DFT results

1. MoVN (P3m1): PBEsol+DMFT electronic specific heat coefficient C_el/T 6.912 mJ/(mol K²)
2. Ca5AuZn2 (I4/mcm, #140): r2SCAN meta-GGA E_hull 14 meV per atom, E_coh 2.46 eV atom⁻¹, electronic density of states at the Fermi level N(E_F) 0.81 per eV per atom, band-structure Sommerfeld coefficient γ_band 15.20 mJ/(mol K²), crystal density 3.85 g/cc, formation enthalpy with spin-orbit coupling -0.367 eV atom⁻¹
3. wurtzite gallium arsenide (GaAs) (P63mc, #186): PET-OMAD-S (machine-learned potential) entropy S at T = 298.15 K 68.00 J/(mol K); vs experiment: GaAs (F-43m): standard entropy 64.1 J/(mol K) (298.15 K, adiabatic calorimetry)
4. Ti5CN4 (R-3m): r²SCAN, quasi-harmonic to first order, at constant pressure, with the electrons' part, if any C_p(300 K) from r2SCAN 187 J/(mol K)
5. PNO (I212121): DFT (PBEsol) lowest Γ-point phonon frequency excluding acoustic modes (imaginary reported as negative) 215.1 1/cm, average linear CTE at 300 K 6.806 ×10⁻⁶ K⁻¹, average Grüneisen parameter at 300 K 0.497, molar heat capacity at constant pressure and 300 K 42.33 J/(mol K), entropy S at T = 298.15 K 35.37 J/(mol K)
6. K2HgNpO6 (C2/m, #12): r2SCAN meta-GGA E_hull 115 meV per atom, E_coh 4.23 eV atom⁻¹, electronic density of states at the Fermi level N(E_F) 0.22 per eV per atom, band-structure Sommerfeld coefficient γ_band 5.2 mJ/(mol K²), crystal density 6.50 g/cc, formation enthalpy with spin-orbit coupling -1.921 eV atom⁻¹
7. Sc2TiNbGe2 (P-4m2): r2SCAN meta-GGA E_hull 0.0 meV per atom, E_coh 5.26 eV atom⁻¹, electronic density of states at the Fermi level N(E_F) 0.58 per eV per atom, band-structure Sommerfeld coefficient γ_band 8.22 mJ/(mol K²), crystal density 5.56 g/cc
8. Ba5Ca (Cmmm): r2SCAN meta-GGA E_hull 1 meV per atom, E_coh 2.04 eV atom⁻¹, electronic density of states at the Fermi level N(E_F) 0.91 per eV per atom, band-structure Sommerfeld coefficient γ_band 12.84 mJ/(mol K²), crystal density 3.24 g/cc